| Compound | Space group | Case | expt. | Method | Atomic volume [A^3/atom] |
|---|---|---|---|---|---|
| B2 PdCu | - | ε_biax = +2.4% in the (001) plane | unstrained PdCu (Pm-3m): volume 13.34 Å³/atom (diffraction) | SevenNet-0 (machine-learned potential) | 13.8 |
| CeOs₂Si₂ | I4/mmm | - | - | r2SCAN | 17.2 |
| LiMnVI6 | P312 | - | - | r2SCAN+U+rVV10 | 32.6 |
| K2Li5Sb2 | P-3m1 | - | - | PBEsol | 27.6 |
| Ag₃In₃Sb₂ | Pmm2 | under an applied pressure of 4 GPa | - | PBE | 22.7 |
| NaGaO2 | Pna21 | - | volume 13.12 Å³/atom (diffraction) | r2SCAN | 13.1 |
| YMnZn | P6₃/mmc | - | - | r2SCAN | 20.9 |
| Fe₂NiIrPt | Imm2 | - | - | r2SCAN | 13.1 |